Crystal & Symmetry & System & Theory & Remark & Result & observed \\
\hline
Al2CoRu & Fm-3m, #225 & - & PBEsol with the coupling to phonons & - & linear specific heat coefficient 6.29 mJ/(mol K²) & - \\
Cd2Ge2Sr & I4/mmm, #139 & - & anisotropic Eliashberg theory in PBEsol & - & superconducting transition temperature from anisotropic Eliashberg theory 4.7 K & - \\
Hf2GeSiO8 & I-4 & - & DFT-PBEsol & - & volumetric mass density 8.119 g/cc; average nearest-neighbour interatomic distance 1.787 Å; cell length a 4.788 Å; c-axis length 10.45 Å; mean Hf–neighbor distance (8 nearest neighbors) 2.187 Å & - \\
NbTaN2 & P-3m1 & - & AM05 & - & mean atomic volume 11 Å³ per atom & - \\
In2AlAs3 & P-3m1 & - & DFT (LDA) & - & lowest zone-center optical phonon frequency (negative if imaginary) 59.25 cm⁻¹ & - \\
NbRhSb & P6_3mc, #186 & - & DFT-r2SCAN & - & volumetric mass density 9.00 g/cc; cohesion energy 5.26 eV/atom; Fermi-level density of states 0.44 per eV per atom & - \\
Ca2O6SbSc & R3, #146 & - & DFT-r2SCAN & - & static k value 20 & - \\
C2VZr & P-6m2, #187 & - & DFT-PBEsol & - & lowest zone-center optical phonon frequency (negative if imaginary) 271.7 cm⁻¹; phonon-limited basal-plane resistivity at 300 K 46.58 μΩ cm; phonon resistivity ρph parallel to c at T = 300 K 11.03 μΩ cm; EPC constant λ 0.301; mean free path of electrons at 300 K 7.786 nm & - \\
PbV3O6(PO4) & Pna21 & - & r2SCAN+U & - & volumetric mass density 4.16 g/cc; decomposition energy ΔEd (compound minus competing phases) 15 meV atom⁻¹ & - \\
CaMnTc2O6 & Pmc21 & - & r2SCAN+U & - & maximum atomic magnetic moment μ_max 4.21 μ_B; μ_0M_s 0.00 T; ferromagnetic stabilization energy relative to the lowest competing magnetic order -173 meV per magnetic atom & - \\
Mn3FeO8 & Cmmm & - & r2SCAN+U & - & volumetric mass density 5.11 g/cc; Fermi-level density of states 0.181 per eV per atom & - \\
HfZrO4 & Cmmm & (100) surface, 6.8 Å film & DFT-PBEsol & - & E_vac − E_CBM 3.5 eV & - \\
Gd2MgNi2 & P4/mbm, #127 & - & DFT-r2SCAN & - & absolute value of the spin polarization at EF 23 % & - \\
disilicon dinitride oxide & Imm2, #44 & - & r2SCAN+rVV10 & - & mean atomic volume 12 Å³ per atom & Si2ON2 (Cmc21): volume 11.70 Å³/atom (diffraction) \\
ScSeI & Pmmn & - & DFT-HSE06 & - & calculated direct gap Eg^dir 2.27 eV & - \\
LiN & Immm, #71 & - & r2SCAN+rVV10 & - & mean atomic volume 9 Å³ per atom & - \\
As2BGa & R3m, #160 & - & DFT-r2SCAN & - & mean atomic volume 18 Å³ per atom & - \\
Sn2Co & I4/mcm & - & PET-OMat-S (machine-learned potential) & - & mean atomic volume 19 Å³ per atom & volume 18.42 Å³/atom (diffraction) \\
AcNi4Pb & Cmmm & double counting: fixed, kelvin: 600 & PBEsol+DMFT at 600 K with a fixed double counting & - & percentage of magnetic-ion-derived states at the poorer edge of the DMFT gap Eg, reported as 0 if Eg is zero or set by a wide band 0.0 % & - \\
AuIn5Bi & I4mm & - & DFT-r2SCAN & - & volumetric mass density 8.53 g/cc; decomposition energy ΔEd (compound minus competing phases) 66 meV atom⁻¹; cohesion energy 2.62 eV/atom; Fermi-level density of states 0.45 per eV per atom & - \\
Ba2CoO6Ru & P6_3mc, #186 & - & r2SCAN+U & - & maximum atomic magnetic moment μ_max 1.47 μ_B; μ_0M_s 0.00 T; ferromagnetic stabilization energy relative to the lowest competing magnetic order -22.1 meV per magnetic atom & - \\
LiZn5 & Cmmm, #65 & - & DFT-r2SCAN & - & volumetric mass density 6.55 g/cc; decomposition energy ΔEd (compound minus competing phases) 53 meV atom⁻¹; cohesion energy 1.57 eV/atom; Fermi-level density of states 0.29 per eV per atom & - \\
Br3InMg & R-3, #148 & - & r2SCAN+rVV10 & - & formation energy from the elements -1.3 eV/atom & - \\
Cr8NiZn & P4mm & no spin & DFT-PBE & - & volumetric mass density 7.65 g/cc; cohesion energy 3.82 eV/atom; Fermi-level density of states 1.14 per eV per atom & - \\
BaI5In2Li & Cmc2_1, #36 & interstitial H atom & r2SCAN+rVV10, against HSE06's band edges & - & donor ionization energy ΔED from the conduction band edge 1.21 eV; acceptor ionization energy ΔEA from the valence band edge 1.33 eV; ionisation energy of the defect's deepest level with respect to the closer band edge 1.21 eV & - \\
HfSTe & P3m1, #156 & free-standing 2D crystal, 2 monolayers & rev-vdW-DF2 & - & cleavage energy Ecl 0.4 J/m^2 & - \\
LaNi2Si2 & I4/mmm, #139 & - & DFT-r2SCAN & - & near-Fermi-level density of states (DOS, window half-width ≈ 0.2 eV) 0.700 states/eV per atom & - \\
CeHg3Se2F6 & P321 & - & r2SCAN+D4 & - & net magnetic moment μ 0.0 μB/atom & - \\
Al3Pd2Th (20-21) surface & P6/mmm, #191 & - & r2SCAN+rVV10 & - & surface energy γ 1.9 J/m^2 & - \\
L10 TiGa & P4/mmm & - & DFT-r2SCAN & - & phonon-limited resistivity at 300 K along the most conductive direction (r2SCAN) 12.23 μΩ cm; ratio of the largest to the smallest principal resistivity calculated with r2SCAN 2.19; phonon-limited resistivity at 77 K from the Ziman formula (r2SCAN) 1.85 μΩ cm; temperature coefficient of resistivity (TCR) due to electron-phonon scattering at 300 K, calculated with r2SCAN 0.379 % per K; τ_Drude (300 K, r2SCAN) 12.8 fs; r2SCAN plasma frequency 5.06 eV & - \\
SnCuO2 & P4mm & sheet, 2 layers & DFT-PBEsol & doubtful: it includes the strain energy of another functional's geometry & cleavage energy Ecl 0.1 J/m^2 & - \\
Br2GeP2 & P2_1, #4 & - & r2SCAN+rVV10 & - & mean atomic volume 27 Å³ per atom & - \\